{"formula": "MnVCrWO8", "sg": "Cmm2", "xc": "HSE06", "maximum site-projected spin moment [μ_B]": 3.844}
{"formula": "AmCl3", "sg": "P63/m", "case": "(0001) surface, 8.2 Å film", "xc": "PBEsol", "maximum site-projected spin moment [μ_B]": 5.908}
{"formula": "CsErTe2", "sg": "R-3m", "xc": "r2SCAN", "remark": "not the ground state; doubtful: the cell isn't fully relaxed", "maximum site-projected spin moment [μ_B]": 2.872}
{"formula": "CaVB₃O₇", "sg": "#67", "xc": "r2SCAN", "maximum site-projected spin moment [μ_B]": 1.860}
{"formula": "U₃ReO₁₂", "sg": "#229", "case": "+1.5% biaxial strain in the (110) plane", "xc": "PBEsol", "maximum site-projected spin moment [μ_B]": 0.151, "strain energy per atom [meV/atom]": 5.029, "mean biaxial stress (tension positive) [GPa]": 3.061}
{"formula": "BaFeN3", "sg": "C2/m", "case": "(010) surface, 4.4 Å film", "xc": "HSE06", "maximum site-projected spin moment [μ_B]": 1.764}
{"formula": "SrMnSn", "sg": "P4/nmm", "case": "on the lattice of BaMnSn", "xc": "HISS", "maximum site-projected spin moment [μ_B]": 4.681}
{"formula": "Pb₂FeNbO₆", "sg": "#225", "xc": "MVS", "remark": "not the ground state", "maximum site-projected spin moment [μ_B]": 4.155, "observed": "PbFe0.5Nb0.5O3 (alloy, rhombohedral perovskite, R3): ordered moment = 2.55 μB (polycrystal, for Fe, 4.2 K, neutron diffraction)"}
{"formula": "MnTcF₆", "sg": "#225", "case": "spins ferromagnetic", "xc": "TASK", "maximum site-projected spin moment [μ_B]": 4.683}
{"formula": "Mn2ZrWO8", "sg": "Cmmm", "case": "(100) surface, 9.7 Å film", "xc": "r2SCAN", "remark": "not the ground state", "maximum site-projected spin moment [μ_B]": 4.180}
{"formula": "NaCrSe₂", "sg": "#164", "xc": "LDA", "maximum site-projected spin moment [μ_B]": 3.358, "observed": "NaCrSe2 (R-3m): ordered moment = 2.3 μB (for Cr, neutron diffraction)"}
{"formula": "trippkeite CuAs₂O₄", "xc": "PBE0", "maximum site-projected spin moment [μ_B]": 0.742}
{"formula": "VF₃", "sg": "#221", "case": "spins 90° spiral", "xc": "HSE06", "maximum site-projected spin moment [μ_B]": 1.535}
{"formula": "GeCu2O4", "sg": "C2/c", "case": "-0.5% biaxial strain in the (110) plane", "xc": "PBEsol", "remark": "doubtful: it relaxed to a cell whose proportions differ from the given one's by over 8%", "maximum site-projected spin moment [μ_B]": 0.550, "strain energy per atom [meV/atom]": 0.366, "mean biaxial stress (tension positive) [GPa]": -0.744, "observed": "unstrained GeCu2O4 (I41/amd): ordered moment = 0.89 μB (for Cu, 2 K, neutron powder diffraction)"}
{"formula": "TbH₂O₂Cl", "sg": "#11", "case": "(010) surface, 5.4 Å film", "xc": "PBEsol", "remark": "not the ground state", "maximum site-projected spin moment [μ_B]": 5.823}
{"formula": "Ti3VO8", "sg": "Pm", "xc": "HSE06", "maximum site-projected spin moment [μ_B]": 0.969}
{"formula": "Ba₂FeSbO₆", "sg": "#225", "xc": "SCAN", "remark": "not the ground state", "maximum site-projected spin moment [μ_B]": 4.110}
{"formula": "C₁₀H₂₄Cu₂N₄O₈", "sg": "#2", "xc": "SCAN+rVV10", "remark": "not the ground state", "maximum site-projected spin moment [μ_B]": 0.633}
{"formula": "NiZrF₆", "sg": "#225", "xc": "PBE0-1/3", "maximum site-projected spin moment [μ_B]": 1.840}
{"formula": "BaAuNiF6", "sg": "C2", "xc": "HSE06", "maximum site-projected spin moment [μ_B]": 1.777}
{"formula": "CuSbF6", "sg": "R-3", "xc": "HSE06", "maximum site-projected spin moment [μ_B]": 0.052}
{"formula": "beta-Mn2V2O7", "sg": "C2/m", "xc": "PBEsol+U", "maximum site-projected spin moment [μ_B]": 4.514, "observed": "Mn2V2O7 (alpha, triclinic, P-1): ordered moment = 5.19 μB (single crystal, for Mn, 4 K, single-crystal neutron diffraction refinement)"}
{"formula": "BeTe", "sg": "#216", "case": "Pd(Be) center, 1 in 27", "xc": "r2SCAN+rVV10", "maximum site-projected spin moment [μ_B]": 0.574}
{"formula": "Cs₂VF₄", "sg": "#139", "case": "(001) surface, 7.3 Å film", "xc": "vdW-DF2", "remark": "not the ground state; doubtful: the k-mesh, or the interpolation on it, may be too coarse", "maximum site-projected spin moment [μ_B]": 2.605}